Calculated properties

Formula & Symmetry & Case & Theory & Remark & Result & experiment \\
\hline
GeSe$_{2}$ & I$\bar{4}$2d, tetragonal & - & DD-r²SCANH & - & calculated largest E$_{g}$ near the Fermi energy 2.998 eV; calculated energy gap between occupied and unoccupied states 2.998 eV & GeSe2 (amorphous): optical gap = 2.1 eV (298 K) \\
barium chromium oxide (BaCrO$_{4}$) & Pnma, orthorhombic & substitutional vanadium on the Cr site, substituted fraction x = 1/8 & DSH & - & calculated largest E$_{g}$ near the Fermi energy 4.783 eV; calculated energy gap between occupied and unoccupied states 4.783 eV; net spin magnetisation per cell 1 μ_B; max. atomic spin moment m$_{s}$ 0.815 μ_B & undoped BaCrO4 (Pnma): optical gap = 2.63 eV (at an unstated temperature) \\
ThNCl & P4/nmm, tetragonal & - & HSE06 & - & calculated largest E$_{g}$ near the Fermi energy 3.696 eV; calculated energy gap between occupied and unoccupied states 3.696 eV & band gap = 3.79 eV (UV-vis diffuse reflectance) \\
magnesium yttrium bismuth oxide (Mg$_{2}$YBiO$_{6}$) & R3, rhombohedral & - & HSE06 & - & calculated largest E$_{g}$ near the Fermi energy 3.575 eV; calculated energy gap between occupied and unoccupied states 3.407 eV & - \\
perovskite ScCrO$_{3}$ & - & - & r2SCAN & not the ground state & calculated largest E$_{g}$ near the Fermi energy 2.316 eV; calculated energy gap between occupied and unoccupied states 2.316 eV & - \\
K3CaHP2O8 & C2/m & - & PBEsol & - & calculated largest E$_{g}$ near the Fermi energy 5.101 eV; calculated energy gap between occupied and unoccupied states 5.101 eV & - \\
mercury zinc sulfide (HgZnS$_{2}$) & P$\bar{4}$m2, tetragonal & In$_{\mathrm{Hg}}$ center, substituted fraction x = 1/8 & LDA & - & calculated largest E$_{g}$ near the Fermi energy 0.349 eV; calculated energy gap between occupied and unoccupied states 0.000 eV & - \\
calcium fluoride (CaF$_{2}$) & Fm$\bar{3}$m, cubic & - & HSE12 & - & calculated largest E$_{g}$ near the Fermi energy 10.02 eV; calculated energy gap between occupied and unoccupied states 10.02 eV & band gap = 12.0 eV (approximate value) \\
Pb$_{2}$Sn$_{4}$Se$_{5}$Te & P3m1, trigonal & Au$_{\mathrm{Sn}}$ center (site 2 of 4), substituted fraction x = 1/12 & LDA & - & calculated largest E$_{g}$ near the Fermi energy 0.292 eV; calculated energy gap between occupied and unoccupied states 0.000 eV & - \\
lanthanum gallium telluride (La$_{5}$GaTe$_{8}$) & I$\bar{4}$, tetragonal & - & optB88-vdW & - & calculated largest E$_{g}$ near the Fermi energy 1.058 eV; calculated energy gap between occupied and unoccupied states 1.058 eV & - \\
GaBP$_{2}$ & P$\bar{4}$m2, tetragonal & - & CAM-B3LYP & - & calculated largest E$_{g}$ near the Fermi energy 3.879 eV; calculated energy gap between occupied and unoccupied states 3.879 eV & - \\
gadolinium vanadium oxide (GdVO$_{4}$) & I4$_{1}$/amd, tetragonal & Si$_{\mathrm{O}}$ center, 12.5% Si doping & HSE06 & doubtful & calculated largest E$_{g}$ near the Fermi energy 1.632 eV & - \\
In$_{5}$AlP$_{4}$As$_{2}$ & P$\bar{4}$m2, tetragonal & - & HSE06 & - & calculated largest E$_{g}$ near the Fermi energy 1.237 eV; calculated energy gap between occupied and unoccupied states 1.237 eV & - \\
tin germanide (SnGe$_{6}$) & P$\bar{1}$, triclinic & - & HISS+SOC & - & calculated largest E$_{g}$ near the Fermi energy 0.453 eV; calculated energy gap between occupied and unoccupied states 0.453 eV & - \\
La3InO6 & Cmc21 & Cd substituting for In, 1 in 4 & vdW-DF-cx & - & calculated largest E$_{g}$ near the Fermi energy 2.432 eV; calculated energy gap between occupied and unoccupied states 0.395 eV & - \\
InAl$_{3}$As$_{3}$Sb & R3m, rhombohedral & neutral As$_{\mathrm{Sb}}$ center, cell size N$_{atoms}$ = 32 & optPBE-vdW & - & calculated largest E$_{g}$ near the Fermi energy 0.322 eV; calculated energy gap between occupied and unoccupied states 0.322 eV & - \\